DFT results

r²SCAN+rVV10 predicts that P63/mmc La(0001) on P-3m1 Ta2C(01-11) has a work of separation of 2.54 J/m², a shortest distance across of 2.71 Å and a contact potential of -1.17 eV.

r2SCAN meta-GGA predicts that Nb5Rh6Ga (space group Immm) has an interband ε2 (3 eV) of 25 and an interband ε2 (5 eV) of 13.

SCAN+rVV10 gives the (010) surface plane of Zr2RhAu6 (space group C2/m) (t_film = 3.8 Å) (remark: doubtful: it includes the strain energy of another functional's geometry) a surface energy of 1.68 J/m2.

r2SCAN meta-GGA predicts that LaAg2TeO6 (space group P21/c) has a mean Bader charge (Ag) of 0.81 e, a mean Bader charge (La) of 2.22 e, a mean Bader charge (Te) of 3.41 e and a mean Bader charge (O) of -1.21 e.

r2SCAN meta-GGA gives the (100) surface of ZrPd3 (space group I4/mmm) (7.9 Å film) a density of states within about 0.2 eV of the Fermi level of 0.429 states/eV per atom.

r²SCAN+rVV10 gives amorphous Ge32Te68 (remark: a learned potential made the glass) a density of 5.46 g/cm³.

r2SCAN meta-GGA gives Ba2Zn4AlGe3 (space group P-4m2) a field gradient Vzz (Ba) of 4.76 ×10²¹ V/m², a field gradient's asymmetry (Ba) of 0.69, a quadrupole coupling size (Ba) of 27.2 MHz, a highest NQR line (Ba) of 14.6 MHz, a field gradient Vzz (Al) of -3.60 ×10²¹ V/m² and a field gradient's asymmetry (Al) of 0.00.

r2SCAN meta-GGA gives Zr5Pb3Sn (space group P63/mcm) a permittivity at 633 nm (ε1) of 2.9 and a permittivity at 633 nm (ε2) of 20.

r2SCAN meta-GGA predicts that Ti4InSb (space group C2/m) has an energy of formation of -0.33 eV/atom.

r²SCAN+rVV10 gives the (001) surface of Bi3SbSe3 (space group P21/m) (ending in BiSe2 over 2 Bi) an outer atoms move out from slab middle (Bi) of -0.06 Å.

r2SCAN meta-GGA gives Zr3Ru4Al (space group R-3m) a wavelength (dip in reflectance) of 690 nm and a reflectance (dip in reflectance) of 47 %.

r²SCAN+rVV10 gives C7H10FN3O3S (space group P-1) an elastic constant (C24) of -2.6 GPa, an elastic constant (C25) of -0.1 GPa, an elastic constant (C26) of -0.3 GPa, an elastic constant (C34) of -3.7 GPa, an elastic constant (C35) of 2.5 GPa and an elastic constant (C36) of -0.9 GPa.

r²SCAN with HSE06 band edges gives the point defect W_U in uranium trioxide (space group Pm-3m) (remark: The perfect crystal gains by a distortion that a defect or a carrier set off in another calculation, so it is probably unstable at 0 K, and these numbers are for the undistorted form) a unpaired electrons (charge +3) of 1, a unpaired electrons (charge +2) of 0.00, a unpaired electrons (charge +1) of 1 and a unpaired electrons (charge 0) of 0.00.

r²SCAN+SOC gives FePt12In3 (space group P4/mmm) a spin magnetisation of 0.22 T.

r2SCAN meta-GGA gives AgCuAl2Se4 (space group I-42m) a lowest optical phonon at the zone centre (negative if imaginary) of 55.38 cm⁻¹.

r2SCAN meta-GGA predicts that SrRh(BO3)2 (space group R-3) has a net moment of 0.10 μB/atom.

DFT (PBEsol) predicts that SnSiO4 (space group I-4) ((001) biaxial strain, ε = +3%) has an energy relative to the unstrained cell of 2.021 meV/atom and a mean in-plane stress, positive in tension of 0.804 GPa.

Boltzmann equation in PET-MAD, on a structure that the potential relaxed and DFT didn't predicts that CuGaTeSe (space group Cc) (temperature: 300) has a mean lattice thermal conductivity at 300 K by the Boltzmann equation in a learned potential of 7.47 W/(m K), a lattice thermal conductivity in its best direction at 300 K by the Boltzmann equation in a learned potential of 8.01 W/(m K), a lattice thermal conductivity in its worst direction at 300 K by the Boltzmann equation in a learned potential of 7.18 W/(m K), a ratio of the best direction's lattice thermal conductivity to the worst's at 300 K by the Boltzmann equation in a learned potential of 1.11, a mean lattice thermal conductivity with one isotope of each element at 300 K by the Boltzmann equation in a learned potential of 7.56 W/(m K) and a mean width of the phonons, as a share of their frequency, at 300 K by the Boltzmann equation in a learned potential of 1.72 %.

r²SCAN0 predicts that orthorhombic lanthanum scandate has a lattice constant a of 5.772 Å, a lattice constant b of 8.065 Å and a lattice constant c of 5.656 Å. Experiment gives it a = 5.794, b = 8.095, c = 5.678 Å (295 K, on the paper's own axes).

r²SCAN+SOC gives hole carriers in W7MoSe16 (space group P-6m2) (remark: The undoped crystal's own electrons and holes change the coefficient by 10 μV/K or more up to 10¹⁸ per cm³ at 900 K, and the second set's often at heavier doping and lower temperature too. Those values hang on the gap, and on giving electrons and holes the same relaxation time. r2SCAN usually makes a gap too narrow. HSE06 gives these bands a gap of 1.40 eV) a Seebeck coefficient at 600 K (doping 1e+18 per cm³) of 595 μV/K, a Seebeck coefficient at 600 K (doping 1e+19 per cm³) of 399 μV/K, a Seebeck coefficient at 600 K (doping 1e+20 per cm³) of 217 μV/K and a Seebeck coefficient at 600 K (doping 1e+21 per cm³) of 73 μV/K.

PET-OMat-S (machine-learned potential) predicts that Mg2HgZnSeTe3 (space group Cm) has a transverse speed of sound in a polycrystal of 1.679 km/s and an elastic Debye temperature of 176.3 K.

r²SCAN+U gives LiFeGe2O6 (space group C2/c) a rms displacement at 298 K (Li, a) of 0.153 Å, a rms displacement at 298 K (Li, b) of 0.133 Å, a rms displacement at 298 K (Li, c) of 0.121 Å, a rms displacement at 298 K (Fe, a) of 0.072 Å, a rms displacement at 298 K (Fe, b) of 0.072 Å and a rms displacement at 298 K (Fe, c) of 0.071 Å.

r2SCAN meta-GGA predicts that triclinic copper tungstate has a field gradient Vzz (Cu) of -16.1 ×10²¹ V/m², a field gradient's asymmetry (Cu) of 0.07, a quadrupole coupling size (Cu) of 85.6 MHz, a highest NQR line (Cu) of 42.8 MHz, a field gradient Vzz (W) of 21.1 ×10²¹ V/m² and a field gradient's asymmetry (W) of 0.38.

r2SCAN meta-GGA predicts that Zr5Al4 (space group P63/mcm) has a volume of 19.9 Å³/atom.

DFT (PBEsol) predicts that Zr3Ti3CoSe2 (space group P-62m) (remark: without LO-TO splitting) has a top optical phonon of 289 cm-1.

r2SCAN meta-GGA gives Ce3PdPt2InSn2 (space group Amm2) a mean Bader basin volume (Ce) of 20.8 Å³, a mean Bader basin volume (Pd) of 21.6 Å³, a mean Bader basin volume (Pt) of 27.2 Å³, a mean Bader basin volume (In) of 22.1 Å³ and a mean Bader basin volume (Sn) of 24.0 Å³.

r²SCAN+rVV10 gives PdCoO2(01-15) grown on WC(10-10) a work of separation of 3.46 J/m², a shortest distance across of 1.45 Å and a contact potential of -1.10 eV.

HSE06 hybrid DFT gives Cs2GeBr5F (space group I4mm) a calculated least direct gap of 2.31 eV and a calculated band gap with spin-orbit coupling of 2.27 eV.

r2SCAN meta-GGA gives Na3Cd2TcO6 (space group C2/m) a net moment of 0.00 μB/atom.

a hydrogen-like model (on r²SCAN's band mass) predicts that interstitial Ag in MgB9N (space group R-3m) (remark: a hydrogen-like estimate) has a defect's donor level, below the conduction-band bottom of 0.03 eV and a defect's deepest level, from the nearer band edge of 0.03 eV.

r²SCAN+rVV10 predicts that Li3Pa3Se8 (space group R-3m) has a mean Bader charge (Li) of 0.90 e, a mean Bader charge (Pa) of 2.15 e and a mean Bader charge (Se) of -1.14 e.

r²SCAN+rVV10 predicts that Sr4LaSe5 (space group I4/mmm) has a mean Bader charge (Sr) of 1.48 e, a mean Bader charge (La) of 1.63 e and a mean Bader charge (Se) of -1.51 e.